Q: What does HSE06 hybrid DFT give for Ga₁₆TeO₂₄F₆ (P3̄, #147)?
A: The computed least direct gap is 4.00 eV and the computed band gap with spin-orbit coupling is 3.88 eV.

Q: What does HSE06 hybrid DFT give for phenakite-type LiGaGeO₄?
A: The computed least direct gap is 5.18 eV, the computed band gap with spin-orbit coupling is 5.18 eV, the density is 4.04 g/cm³ and the energy above competing phases is -41 meV/atom.

Q: What does HSE06 hybrid DFT give for HgCd₃S₄ (P4̄3m, #215)?
A: The computed least direct gap is 1.66 eV.

Q: What does HSE06 hybrid DFT give for ZnFeSnO₄ (Imma, #74)?
A: The computed least direct gap is 0.94 eV and the computed band gap with spin-orbit coupling is 0.94 eV.

Q: What does HSE06 hybrid DFT give for PrDyBiO₄Cl (P4mm, #99) (remark: 4f levels left out)?
A: The computed least direct gap is 3.30 eV.

Task: estimate the PBE0 result for Pb₄Ga₄GeS₁₂ (P4̄2₁c, #114) (r2SCAN-optimized structure).
Answer: computed least direct gap 3.89 eV
Experimentally, it has a band gap of 2.35 eV (optical spectrum).

Q: What does r2SCANh give for chromic chloride (C2/m, #12)?
A: The computed least direct gap is 3.67 eV.
Measurements on it find an optical gap of 3.1 eV (monoclinic layered, optical transmission).

Task: estimate the HSE06+D3 result for Na₂PbP₂O₇ (P1̄, #2).
Answer: computed least direct gap 5.64 eV, computed band gap with spin-orbit coupling 5.32 eV, density 4.63 g/cm³ and energy above competing phases -9 meV/atom

Task: estimate the HSE06 hybrid DFT result for KCu₂MoCl₈ (P1̄, #2).
Answer: computed least direct gap 0.68 eV

Q: What does HSE06 hybrid DFT give for RbCuTe (C2/m)?
A: The computed least direct gap is 1.55 eV, the computed band gap with spin-orbit coupling is 1.42 eV and the computed least direct gap with spin-orbit coupling is 1.50 eV.

Q: What does HSE06 hybrid DFT give for Zr2At3Cl3 (Amm2)?
A: The computed least direct gap is 0.79 eV, the computed band gap with spin-orbit coupling is 0.70 eV and the computed least direct gap with spin-orbit coupling is 0.76 eV.

Task: estimate the HSE06 hybrid DFT result for C₁₈H₁₆N₁₄O₂Zn (P1̄, #2).
Answer: computed least direct gap 4.03 eV and computed band gap with spin-orbit coupling 4.00 eV

Q: What does HSE06 hybrid DFT give for Ge₇Si₂₅ (P1, #1)?
A: The computed least direct gap is 1.18 eV and the computed band gap with spin-orbit coupling is 1.03 eV.

Task: estimate the HSE06 hybrid DFT result for cubic double perovskite strontium zinc tungstate.
Answer: computed least direct gap 4.62 eV, computed band gap with spin-orbit coupling 4.39 eV and computed least direct gap with spin-orbit coupling 4.57 eV

Task: estimate the r2SCAN+U result for LiTl2V3F12 (R-3m).
Answer: computed least direct gap 1.28 eV and computed band gap with spin-orbit coupling 1.28 eV

Task: estimate the HSE06 hybrid DFT result for KCdPO₄ (Cmcm, #63).
Answer: computed least direct gap 4.76 eV and computed band gap with spin-orbit coupling 4.37 eV